With revPBE, we obtain for cubic NiO a unit cell dimension a of 4.227 Å. In experiments on NiO (Fm-3m), a = 4.18 Å.
With GGA-PBEsol, we obtain for FeYbGe (C2/m, no. 12) a unit cell dimension a of 9.885 Å, a unit-cell parameter b of 4.095 Å, a unit-cell edge length c of 6.836 Å, a ρ of 9.733 g/cm³, a mean NN distance of 2.507 Å and a lattice angle β of the conventional cell of 132.0 degrees. When it is measured, a = 10.575, b = 3.903, c = 6.712 Å (X-ray powder diffraction, on the paper's own axes).
Calculations on C2H8ClNOSi (P-1, no. 2) with r2SCAN+D3(BJ) (remark: doubtful) yield a unit cell dimension a of 5.635 Å.
With r²SCAN, we obtain for TaNb3P8 (P1) (+2.4% biaxial strain in the (001) plane) a unit cell dimension a of 4.839 Å, a unit-cell parameter b of 6.743 Å, a unit-cell edge length c of 6.743 Å, a ρ of 5.923 g/cm³, a mean NN distance of 2.477 Å and a shortest Nb–neighbor distance in the first coordination shell of 2.585 Å.
Calculations on Fe3MnB4 (Pmm2, no. 25) with r²SCAN yield a unit cell dimension a of 2.926 Å, a unit-cell parameter b of 2.935 Å and a unit-cell edge length c of 7.625 Å.
Calculations on Fe_Co (next to 8 Ga) in Ga2ZnCo3 (P4/mmm, no. 123) (1 in 12) with GGA-PBEsol yield a unit cell dimension a of 2.837 Å, a unit-cell edge length c of 8.492 Å, an average distance from the dopant site to its 8 nearest neighbors of 2.459 Å and a change in cell volume per atom of 0.075 %.
Calculations on Pt3Ta2 (Fmmm, no. 69) with r²SCAN yield a unit cell dimension a of 3.971 Å, a unit-cell parameter b of 3.990 Å, a unit-cell edge length c of 20.20 Å, a ρ of 19.66 g/cm³, a mean NN distance of 2.778 Å and an average distance from Pt to its 12 nearest neighbors of 2.839 Å.
With r²SCAN, we obtain for Al8RhIr2 (Immm, no. 71) a unit cell dimension a of 3.972 Å, a unit-cell parameter b of 7.189 Å, a unit-cell edge length c of 11.47 Å, a ρ of 7.130 g/cm³, a mean NN distance of 2.589 Å and a minimum interatomic distance of 2.580 Å.
Calculations on Ni2RuY3 (P4/mmm, no. 123) with r²SCAN yield a unit cell dimension a of 3.377 Å, a unit-cell edge length c of 10.14 Å, a ρ of 6.966 g/cm³, a mean NN distance of 2.913 Å and a minimum interatomic distance of 2.909 Å.
With r²SCAN, we obtain for AlIn3Sb2As2 (R3m, no. 160) a unit cell dimension a of 4.401 Å, a unit-cell edge length c of 43.29 Å, a ρ of 5.247 g/cm³, a mean NN distance of 2.645 Å, a shortest Sb–neighbor distance in the first coordination shell of 2.764 Å and a longest Sb bond length in the first coordination shell of 2.826 Å.
Calculations on GaBP2 (R3m) (+2% biaxial strain in the (0001) plane) with r²SCAN yield a unit cell dimension a of 3.598 Å, a unit-cell edge length c of 17.50 Å, a ρ of 3.618 g/cm³, a mean NN distance of 2.090 Å, a shortest B–neighbor distance in the first coordination shell of 1.960 Å and a longest B bond length in the first coordination shell of 2.166 Å.
With r²SCAN, we obtain for Zn4CaSi3 (P4/mmm, no. 123) a unit cell dimension a of 4.239 Å and a unit-cell edge length c of 7.757 Å.
Calculations on CuRh5Fe2 (I4/mmm, no. 139) with GGA-PBEsol yield a unit cell dimension a of 5.311 Å, a unit-cell edge length c of 7.313 Å, a ρ of 11.11 g/cm³ and a mean NN distance of 2.621 Å.
With r²SCAN, we obtain for ZnPtHfMg (F-43m, no. 216) (at 10 GPa) a unit cell dimension a of 6.325 Å, a ρ of 12.16 g/cm³, a mean NN distance of 2.739 Å, a shortest Zn–neighbor distance in the first coordination shell of 2.739 Å, a longest Zn bond length in the first coordination shell of 2.739 Å and a volumetric strain of -6.292 %.
With r²SCAN, we obtain for CrNa2O4 (R-3, no. 148) (-0.5% biaxial strain in the (0001) plane) a unit cell dimension a of 14.71 Å, a unit-cell edge length c of 9.962 Å, a ρ of 2.593 g/cm³, a mean NN distance of 1.824 Å, a shortest O–neighbor distance in the first coordination shell of 1.636 Å and a longest O bond length in the first coordination shell of 1.650 Å. When unstrained CrNa2O4 (Cmcm) is measured, the density is 2.723 g/cm³ (given as specific gravity).
With r²SCAN, we obtain for Ga7P6Sb (R3m, no. 160) a unit cell dimension a of 3.921 Å and a unit-cell edge length c of 67.40 Å.
Calculations on Nb substituting for Te in NaMgLaTeO6 (P21/m) (1 in 4) with r²SCAN yield a unit cell dimension a of 5.565 Å, a unit-cell parameter b of 5.540 Å, a unit-cell edge length c of 7.891 Å, an average distance from the dopant site to its 6 nearest neighbors of 1.998 Å and a change in cell volume per atom of 0.772 %.
With LDA, we obtain for xenotime HoPO4 a unit cell dimension a of 6.776 Å and a unit-cell edge length c of 5.930 Å. In experiments on it, a = 6.877, c = 6.018 Å (diffraction).
With rVV10, we obtain for TlTeH (P-1, no. 2) (+0.8% biaxial strain in the (100) plane) a unit cell dimension a of 4.555 Å, a unit-cell parameter b of 4.593 Å, a unit-cell edge length c of 9.994 Å, a ρ of 6.124 g/cm³, a mean NN distance of 2.221 Å and a shortest H–neighbor distance in the first coordination shell of 0.753 Å.
With r2SCAN+D3(BJ), we obtain for Bi_Te in Sn2S3Te (P3m1, no. 156) (1 in 4) a unit cell dimension a of 3.746 Å, a unit-cell edge length c of 12.73 Å, an average distance from the dopant site to its 3 nearest neighbors of 2.919 Å and a change in cell volume per atom of 2.015 %.
Calculations on VWTa2S8 (Imm2, no. 44) with r2SCAN+D3(BJ) yield a unit cell dimension a of 3.250 Å, a unit-cell parameter b of 24.35 Å, a unit-cell edge length c of 5.635 Å, a ρ of 6.355 g/cm³, a mean NN distance of 2.414 Å and a shortest W–neighbor distance in the first coordination shell of 2.395 Å.
Calculations on NbLuS4 (C2/c, no. 15) with r²SCAN yield a unit cell dimension a of 7.761 Å, a unit-cell parameter b of 13.34 Å, a unit-cell edge length c of 6.103 Å, a ρ of 5.223 g/cm³, a mean NN distance of 2.435 Å and a lattice angle β of the conventional cell of 127.1 degrees.
Calculations on C15 Zn2Zr with r2SCAN0 yield a unit cell dimension a of 7.373 Å. Experimentally, Zn2Zr (Fd-3m) has a = 7.39 Å (cubic).
Calculations on ottemannite Sn2S3 with r2SCAN+D3 yield a unit cell dimension a of 8.993 Å, a unit-cell parameter b of 3.754 Å and a unit-cell edge length c of 14.067 Å. Measurements on Sn2S3 (Pnma) find a = 8.878, b = 3.751, c = 14.02 Å (diffraction, on the paper's own axes).